DFT results

r2SCAN+rVV10 predicts that triclinic NiIn2Se4 (space group P1) has an effective electron mass at 13° to the [11−1] direction of 0.87 m0, an effective electron mass at 13° to the [1−11] direction of 1.4 m0 and an effective electron mass at 13° to the [011] direction of 3.2 m0. HISS predicts that MgMoO4 (space group P21/c) has a computed band-gap energy of 7.02 eV. Measurements on MgMoO4 (C2/m) find an optical gap of 4.97 eV (the energy at which the edge's Urbach tails converge, from 100 to 500 K, by optical absorption, on a single crystal). r2SCAN meta-GGA gives Hf3Pt2CuZn3 (space group P-62m) a Fermi-level DOS projected onto Hf 5d orbitals (per eV per Hf atom) of 0.96, a Fermi-level DOS projected onto Pt 5d orbitals (per eV per Pt atom) of 0.19, a Fermi-level DOS projected onto Cu 3d orbitals (per eV per Cu atom) of 0.11 and a Fermi-level DOS projected onto Zn 3d orbitals (per eV per Zn atom) of 0.012. PET-OMat-S+D3(BJ) (machine-learned potential) predicts that rhombohedral Sc2TiVO6 (space group R3) (remark: not the ground state) has a c44 of 89.55 GPa and a νH of 0.304. r2SCAN with hybrid band edges gives GaN covered by a-Ga0.9Y0.1O1.29N0.14 (remark: a learned potential made the glass; this method failed a lab check: barrier for electrons) a conduction-band offset ΔEc (insulator minus the semiconductor) of 0.539 eV. r2SCAN+rVV10 predicts that orthorhombic CsRaP (space group Pnma) has an E_hull of 0.0 meV per atom, an E_coh per atom of 2.82 eV per atom, a ρ_calc of 5.38 g/cm^3 and a formation energy per atom including spin-orbit coupling of -0.825 eV per atom. r2SCAN with HSE06 band edges predicts that Mg on Ga's site in SrGa2O4 (space group P21) (site 2a at 0.29 0.33 0.81) has a zero-phonon line for electron capture in charge state 0 of 3.41 eV, a lattice relaxation energy for electron capture by the 0 charge state of 1.21 eV, an average phonon energy ⟨ħω⟩ for electron trapping at a defect of charge 0 of 52 meV, a lower-bound Huang-Rhys factor for capture of an electron by the defect with charge 0 of 23.3, a classical barrier for nonradiative electron capture in the 0 charge state of 1.00 eV and an emission peak energy for radiative electron capture in charge state 0 of 2.20 eV. r2SCAN+rVV10 gives bilayer ZrSiTe a layer-breathing force constant per unit area (Kz) of 38.8 GPa/nm, a tangential stiffness of 38.2 GPa/nm and a vdW gap between facing atomic planes of 2.96 Å.